* Zn4SiN4 (P2_1/m, no. 11): r2SCAN volume per atom 11.5 A^3/atom
* RbK2GdV2O8 (P-3m1, no. 164): r2SCAN volume per atom 16.9 A^3/atom; vs expt.: volume 17.03 Å³/atom (diffraction)